First-principles data

Formula & Theory & Formation energy from the elements [eV atom⁻¹] & experiment \\
\hline
Cu3Au-type ScPt3 & optB88-vdW & -1.11 & formation enthalpy = -380 kJ/mol, or -0.98 eV/atom \\